{"compound": "HfSnO4", "space_group": "P2_12_12", "method": "HSE06", "formation energy per atom [eV per atom]": -2.6}
{"compound": "LuYO3", "space_group": "P3m1", "method": "PBEsol", "wavenumber of the lowest-lying optical phonon at the Brillouin zone centre (negative if imaginary) [cm^-1]": 120.4, "relative permittivity εr (electronic contribution, averaged over directions)": 4.566, "κl,avg (300 K) [W/m-K]": 4.877, "300 K lattice thermal conductivity (LTC) transverse to the c axis [W/m-K]": 5.022, "lattice thermal conductivity in the c direction at 300 K [W/m-K]": 4.587, "mean phonon thermal conductivity κph at 300 K, excluding phonon-isotope scattering [W/m-K]": 4.878}
{"compound": "CdBr2", "space_group": "P-3m1", "method": "r2SCAN+rVV10", "formation energy per atom [eV per atom]": -1.0, "expt.": "CdBr2 (R-3m): formation enthalpy = -314.8 kJ/mol (298 K)"}
{"compound": "Li2MgSiS4", "space_group": "Pmn2_1", "method": "r2SCAN", "mean atomic volume [Å³ per atom]": 20}
{"compound": "cubic Ca3N2", "method": "r2SCAN+rVV10", "ρ_calc [g/cm3]": 2.68, "energy relative to the most stable decomposition products [meV/atom]": -67, "E_coh [eV per atom]": 4.25, "expt.": "density = 2.63 g/cm³ (cubic, X-ray)"}
{"compound": "CaFe4As2", "space_group": "Cmmm", "method": "r2SCAN", "ρ_calc [g/cm3]": 5.87, "energy relative to the most stable decomposition products [meV/atom]": 99, "E_coh [eV per atom]": 4.10, "electronic density of states at the Fermi level N(EF) [per eV per atom]": 0.66}
{"compound": "PbMn2O6", "space_group": "P-31m", "method": "r2SCAN+U", "formation energy per atom [eV per atom]": -1.6}
{"compound": "NaCdSb", "space_group": "Pnma", "method": "PBE", "ρ_calc [g/cm3]": 5.13, "energy relative to the most stable decomposition products [meV/atom]": -81, "E_coh [eV per atom]": 1.85, "electronic density of states at the Fermi level N(EF) [per eV per atom]": 0.007}
{"compound": "Mo3Ag", "space_group": "Pm-3m", "method": "PBEsol", "room-temperature resistivity [uOhm cm]": 12}
{"compound": "Li4Sr3Ge2As2", "space_group": "Immm", "method": "r2SCAN+rVV10", "ρ_calc [g/cm3]": 3.99, "energy relative to the most stable decomposition products [meV/atom]": 42, "E_coh [eV per atom]": 3.28}
{"compound": "LuY3H4", "space_group": "Fm-3m", "method": "r2SCAN", "ρ_calc [g/cm3]": 5.54, "energy relative to the most stable decomposition products [meV/atom]": 28, "E_coh [eV per atom]": 3.83, "electronic density of states at the Fermi level N(EF) [per eV per atom]": 0.44}
{"compound": "gamma TiAl", "system": "under uniaxial strain of +2% in the [110] direction, other dimensions fixed", "method": "r2SCAN", "N(E) within ~0.2 eV of EF [states/eV per atom]": 0.801, "⟨vF⟩ [10⁵ m/s]": 4.080, "direction-averaged Drude plasma frequency [eV]": 4.954, "orientation-averaged ρλ product [10⁻¹⁶ Ω m²]": 9.114, "E(ε) − E(0) [meV/atom]": 3.920, "uniaxial tensile stress (negative in compression) [GPa]": 3.701}
{"compound": "B2PSb", "space_group": "R3m", "system": "+3% biaxial strain in the (0001) plane", "method": "rev-vdW-DF2", "mean atomic volume [Å³ per atom]": 16}
{"compound": "alpha-MgCl2", "space_group": "R-3m", "method": "vdW-DF-cx", "net magnetization [μB/atom]": 0.0}
{"compound": "TaNbC2", "space_group": "P4/mmm", "system": "m/n superlattice, m = 1, n = 1", "method": "PBEsol", "N(E) within ~0.4 eV of EF [states/eV per atom]": 0.333, "shear modulus (VRH average) [GPa]": 209.2, "Hill-averaged Young's modulus [GPa]": 519.0, "direction-averaged Drude plasma frequency [eV]": 7.780, "basal-plane Drude plasma energy ħω_p [eV]": 7.748, "ωp ∥ c [eV]": 7.845}
{"compound": "SrAg2MnV2O8", "space_group": "C2/c", "method": "r2SCAN+U", "remark": "the magnetic order is undecided", "largest atomic magnetic moment [Bohr magnetons]": 4.15, "saturation magnetisation μ_0M_s [T]": 0.31, "energy by which FM order is favored over the best competing order [meV per magnetic atom]": 0.0}
{"compound": "AlOF", "space_group": "R3m", "method": "r2SCAN", "net magnetization [μB/atom]": 0.0}
{"compound": "Hf5CoIn2", "space_group": "I4/mcm", "method": "r2SCAN", "largest atomic magnetic moment [Bohr magnetons]": 0.04, "saturation magnetisation μ_0M_s [T]": 0.03, "unsigned degree of spin polarisation at EF [%]": 20}
{"compound": "Cd2SnSiP4", "space_group": "I-4", "method": "HSE06", "calculated E_gap [eV]": 2.0}
{"compound": "Cu2TlS2", "space_group": "I4/mmm", "method": "PBE", "N(E) within ~0.2 eV of EF [states/eV per atom]": 0.618}
{"compound": "Sr2FeMoO6", "space_group": "C2/m", "method": "r2SCAN+U", "formation energy per atom [eV per atom]": -2.5}
{"compound": "LaNiAl4", "space_group": "Cmcm", "system": "compare: mixture", "method": "RPBE against the same mixture", "RPBE energy relative to the mixture of competing phases [meV/atom]": 20}
{"compound": "CsThAu4", "space_group": "R-3m", "method": "r2SCAN", "ρ_calc [g/cm3]": 10.02, "E_coh [eV per atom]": 3.87, "electronic density of states at the Fermi level N(EF) [per eV per atom]": 0.536}
{"compound": "rock-salt ZrN", "space_group": "Fm-3m", "method": "PBEsol", "elastic constant C44 [GPa]": 124.0, "Poisson's ratio (Voigt–Reuss–Hill average)": 0.250, "polycrystalline longitudinal sound velocity [km s⁻¹]": 8.104, "shear sound speed (polycrystalline) [km s⁻¹]": 4.679, "elastic Debye temperature θD [K]": 679.1, "expt.": "C44 = 138 GPa (rock salt), Poisson's ratio = 0.26, Debye temperature = 515 K (B1, calorimetric, computed per mole of metal atoms, not per mole of all atoms, low-temperature specific heat)"}